Computed values

We ran HSE12 on Pt₂PdCo₃ (space group P3m1, No. 156) and found that its volume is 14.1 Å³/atom. We ran DFT-r2SCAN on VMoRhIr (space group Pmmm, No. 47) and found that its volume is 14.1 Å³/atom. When Ba2PdGa3 (space group Fmmm) is calculated with DFT-r2SCAN, the volume is 28.1 Å³/atom. When In₃SbS₄ (space group P2₁/m, No. 11) is calculated with r2SCAN+rVV10, the volume is 25.5 Å³/atom. We ran DFT-r2SCAN on ZnGa₂TiO₆ (space group Pna2₁, No. 33) and found that its volume is 10.4 Å³/atom. We ran r2SCAN+U on CrTiTaO₆ (space group P4₂nm, No. 102) and found that its volume is 10.7 Å³/atom. We ran DFT-r2SCAN on V₃Co₂₀B₆ (space group Fm3̄m, No. 225) and found that its volume is 9.6 Å³/atom. In experiments on As2Se3 (P21/c), the volume is 25.93 Å³/atom (diffraction). When As₂Se₃ (arsenic triselenide) (space group R3̄m, No. 166) is calculated with rev-vdW-DF2, the volume is 23.2 Å³/atom. In experiments on NiTi (P21/m) at ambient pressure, the volume is 13.69 Å³/atom (diffraction). When NiTi (space group P31m, No. 157) (at a pressure of 2 GPa) is calculated with EAM (force field) (remark: doubtful), the volume is 13.9 Å³/atom. We ran rVV10 on SiGe3S8 (space group P1) and found that its volume is 24.2 Å³/atom. We ran DFT-r2SCAN on Rb5PaO5 (space group C2/c) and found that its volume is 23.1 Å³/atom. We ran r2SCAN+rVV10 on Y2GaSi (space group P21/m) and found that its volume is 22.6 Å³/atom. When BaSrGeAs₂ (space group P2₁, No. 4) ((001) biaxial strain, ε = -0.75%) is calculated with DFT-PBEsol, the volume is 28.4 Å³/atom. We ran DFT-r2SCAN on InHCl₂ (space group R3̄m, No. 166) and found that its volume is 32.5 Å³/atom. We ran DFT-r2SCAN on GaAl₂Sb₃ (space group Cmc2₁, No. 36) and found that its volume is 29.3 Å³/atom. We ran DFT-r2SCAN on LaPt₅Ga₂ (space group Immm, No. 71) and found that its volume is 17.7 Å³/atom. When TaW₂Nb (space group C2/m, No. 12) is calculated with HISS, the volume is 16.6 Å³/atom. When Ag₃VSe₄ (space group P4̄3m, No. 215) is calculated with DFT-r2SCAN, the volume is 29.2 Å³/atom. When Ta₄AuC₂As (space group P6̄m2, No. 187) ((0001) biaxial strain, ε = +0.8%) is calculated with DFT-r2SCAN, the volume is 14.7 Å³/atom. We ran HISS on TiVRhPt (space group Pmmm, No. 47) and found that its volume is 14.2 Å³/atom. When NiAs-type BeTe (space group P63/mmc) (at 5 GPa) is calculated with N12, the volume is 17.5 Å³/atom. When Hf2Ti3Mn (space group R-3m) is calculated with DFT-HSE06, the volume is 17.4 Å³/atom. We ran r2SCAN-L on SrIrAl4Si2 (space group P4/mmm) and found that its volume is 18.4 Å³/atom. In experiments on unstrained AgGaO2 (Pna21), the volume is 13.59 Å³/atom (293 K, diffraction). We ran DFT-r2SCAN on alpha-silver gallium oxide (uniaxial strain ε = +2% along [112̄0]) and found that its volume is 12.1 Å³/atom. We ran SevenNet-l3i5 (machine-learned potential) on FeCoMnNi (space group P2/m) (remark: not the ground state) and found that its volume is 11.1 Å³/atom. Measurements on Ba2ErSbO6 (Fm-3m) find a volume of 14.80 Å³/atom (diffraction). When Ba2ErSbO6 (space group Fm-3m) is calculated with r2SCAN0, the volume is 14.5 Å³/atom. When perovskite YGaO₃ is calculated with DFT-r2SCAN, the volume is 11.0 Å³/atom. Measurements on OsP2 (Pnnm) find a volume of 14.64 Å³/atom (diffraction). We ran AM05 on marcasite-type OsP2 (space group Pnnm) and found that its volume is 14.4 Å³/atom. When MnTi2Se2S2 (space group C2/m) is calculated with DFT-r2SCAN, the volume is 19.4 Å³/atom. In the lab, unstrained MoCo3 (P63/mmc) shows a volume of 11.69 Å³/atom (diffraction). We ran EAM (force field) on D019 MoCo₃ ((0001) biaxial strain, ε = +0.5%) and found that its volume is 12.3 Å³/atom. We ran DFT-r2SCAN on Sr₂Pd₄Sn₃ (space group Cmce, No. 64) and found that its volume is 21.9 Å³/atom. When YAgSe₂ (space group C2/m, No. 12) is calculated with DFT-PBEsol, the volume is 24.8 Å³/atom.